Calculated properties

[r2SCAN] Mn3Ge5 in P-4n2: shear modulus = 64 GPa
[r2SCAN+rVV10 and r2SCAN] BaCuScTeSe2 in Cmcm: electron Frohlich coupling = 1.73, electron polaron binding = 39 meV, electron polaron mass = 1.1 m_e, hole Frohlich coupling = 1.28, hole polaron binding = 28 meV, hole polaron mass = 0.51 m_e
[r2SCAN+rVV10 shifted to the HSE06 gap] Cs2Au2PaTe4 in C2/m: refractive index at 589 nm (at 18° from a) = 3.10, refractive index at 589 nm (along b) = 3.82
[r2SCAN+rVV10] amorphous Zr75Al15Ta10 oxide (remark: a learned potential made the glass): harmonic heat capacity (100 K) = 0.169 J/(g K), harmonic heat capacity (150 K) = 0.268 J/(g K), harmonic heat capacity (200 K) = 0.347 J/(g K), harmonic heat capacity (250 K) = 0.406 J/(g K), harmonic heat capacity (300 K) = 0.450 J/(g K), harmonic heat capacity (400 K) = 0.505 J/(g K)
[PBEsol] Na2AsPS4 in P1, ε_[001] = +1%, uniaxial: volume = 22.7 Å³ per atom
[r2SCAN+rVV10] CaCuBi2 in P4/nmm: resistivity times mean free path along worst axis = 34.9 ×10⁻¹⁶ Ω m²
[r2SCAN + spin-orbit coupling] CaTe2 in I4/mcm (remark: The undoped crystal's own electrons and holes change the coefficient by 10 μV/K or more up to 10¹⁸ per cm³ at 300 K, up to 10¹⁹ at 600 K and up to 10²⁰ at 900 K, and the second set's often at heavier doping and lower temperature too. Those values, of which some even have their sign reversed, hang on the gap, and on giving electrons and holes the same relaxation time. r2SCAN usually makes a gap too narrow. HSE06 gives these bands a gap of 0.58 eV): undoped Seebeck coefficient with scattering by density of states (300 K) = 446 μV/K, undoped Seebeck coefficient with scattering by density of states (600 K) = 241 μV/K, undoped Seebeck coefficient with scattering by density of states (900 K) = 171 μV/K
[r2SCAN] La8Ir4Au in R-3m: colour CIELAB (L*) = 69, colour CIELAB (a*) = 11, colour CIELAB (b*) = 6, colour CIELAB (C*) = 12
[r2SCAN] potassium metaborate (KBO2) in R-3c: volume = 14.2 Å³ per atom; vs expt.: volume = 14.37 Å³/atom (diffraction)
[r2SCAN with HSE06 band edges] gamma-tungsten trioxide, interstitial oxygen (remark: further charges may be stable): transition level above valence band (+2/0) = 1.62 eV, transition level below conduction band (+2/0) = 1.28 eV, transition level above valence band (0/-2) = 2.58 eV, transition level below conduction band (0/-2) = 0.32 eV
[r2SCAN] LiCa2SiN3 in P21/c, temperature: 300 K: lattice thermal conductivity within one 100 nm grain (a) = 2.1 W/(m K), lattice thermal conductivity within one 100 nm grain (b) = 2.6 W/(m K), lattice thermal conductivity within one 100 nm grain (c) = 3.2 W/(m K)
[r2SCAN] ordered In0.25Al0.75N in Amm2 (remark: without LO-TO splitting): highest zone-center phonon = 752 cm⁻¹
[r2SCAN+rVV10] rhombohedral Ti2O3(01-12) on monoclinic AlGa3N4(010) [wurtzite (11-20)]: shortest distance across = 1.85 Å, interface dipole = -0.520 eV
[r2SCAN] CsTa8Si8N20 in P-6m2: density = 7.34 g/cm³, energy above competing phases = 31 meV/atom, cohesive energy = 6.60 eV/atom, states at Fermi level = 0.18 per eV per atom
[r2SCAN + spin-orbit coupling] potassium chromite (KCrO2) in R-3m: magnetic anisotropy constant = 0.18 MJ/m³, magnetic anisotropy energy = 0.053 meV per magnetic atom
[PET-MAD-S 1.6 (machine-learned potential)] Al4N3Sb in Pmm2: formation energy = -0.93 eV per atom
[r2SCAN] Ta3Si/ZrO2 (remark: a learned potential made the glass; this method failed a lab check: effective work function on HfO₂): effective work function = 4.03 eV
[LDA] ferrocene (C10H10Fe) in P21/c, under 2 GPa: calculated smallest direct gap = 2.533 eV
[r2SCAN] La5Rh2Sb in I4/mcm: nearest neighbours (La–Rh) = 2.96 Å, nearest neighbours (La–Sb) = 3.47 Å
[r2SCAN] Ti3Fe4Al in P4/mmm: formation energy = -0.22 eV per atom
[r2SCAN] zirconium pyroarsenate (ZrAs2O7) in C2/c: mean Bader basin volume (Zr) = 10.1 Å³, mean Bader basin volume (As) = 7.6 Å³, mean Bader basin volume (O) = 16.7 Å³
[HSE12s] ZrIr2Zn in P4/mmm, biaxial ε∥ = +1.5%, (110) plane: volume = 15.7 Å³ per atom
[r2SCAN+rVV10] BaSn3Te4 in Cmmm: mean Bader charge (Ba) = 1.35 e, mean Bader charge (Sn) = 0.72 e, mean Bader charge (Te) = -0.88 e
[r2SCAN] Ag3PtCu2Al10 in Amm2: density of states within about 0.4 eV of the Fermi level = 0.343 states/eV per atom, energy of mixing from Ag2CuAl5 and Pt2CuAl5 in the Cmmm structure = 9.277 meV/atom